| formula | space group | system | functional | remark | result | experimental value |
|---|---|---|---|---|---|---|
| CaIn2P2 | P63/mmc | free holes | HSE06 with spin–orbit coupling | - | Seebeck coefficient at 900 K (doping 1e+18 per cm³) 498 μV/K; Seebeck coefficient at 900 K (doping 1e+19 per cm³) 304 μV/K; Seebeck coefficient at 900 K (doping 1e+20 per cm³) 128 μV/K | - |
| C8H8CdN6S2 | P21/c | - | r2SCAN+rVV10 shifted to the HSE06 gap | - | refractive index at long wavelengths 1.81; electronic permittivity 3.29; refractive index at 589 nm 1.86; birefringence at long wavelengths 0.290; birefringence at 589 nm 0.319; Abbe number 29 | - |
| VCo2Zn | P4/mmm | - | r2SCAN meta-GGA | - | shear modulus 95.2 GPa; Young's modulus 242 GPa; Poisson ratio 0.27; density 8.24 g/cm³; hydrostatic bulk modulus 176 GPa; universal anisotropy index 0.69 | - |
| Co5Pd | P-3m1 | (10-10) surface, 8.8 Å film | HISS | doubtful: the cells may be in different spin or electronic states, so their differences needn't come from the stated change | work function 4.2 eV | - |
| GaP (100) with a CoAl overlayer | - | - | r2SCAN with HSE06 band edges | this method failed a lab check: a barrier's change between two contacts on one III–V crystal; this method failed a lab check: a barrier's change between two nitrides or other such compounds on Si or Ge | electron barrier 1.22 eV; hole barrier 1.02 eV | - |
| C15 SrIr2 | - | - | r2SCAN meta-GGA | - | highest phonon frequency 188 cm-1; mean phonon frequency 112 cm-1; Debye temperature of the mean phonon frequency 216 K; widest phonon gap 0 cm-1; zero point energy 20.9 meV/atom; isochoric specific heat at 298 K 0.154 J/(g K) | Debye temperature 214 K (cubic Laves phase C15 (MgCu2 type), ceramic, calorimetric, specific heat) |
| C6H10Cl2N4 | P21/c | - | r2SCAN+rVV10 | - | nearest neighbours (H–N) 1.02 Å; nearest neighbours (C–H) 1.08 Å; nearest neighbours (C–N) 1.32 Å; nearest neighbours (H–Cl) 2.14 Å | - |
| walstromite (BaCa2Si3O9) | - | Al_Si, site 2i at 0.38 0.4 0.78 | r2SCAN with HSE06 band edges | further charges may be stable | zero phonon line (electron capture at charge 0) 4.83 eV; relaxation energy (electron capture at charge 0) 1.35 eV; mean phonon energy (electron capture at charge 0) 58 meV; lower bound on the Huang Rhys factor (electron capture at charge 0) 23.1; classical barrier to nonradiative capture (electron capture at charge 0) 2.26 eV; emission peak if radiative (electron capture at charge 0) 3.48 eV | - |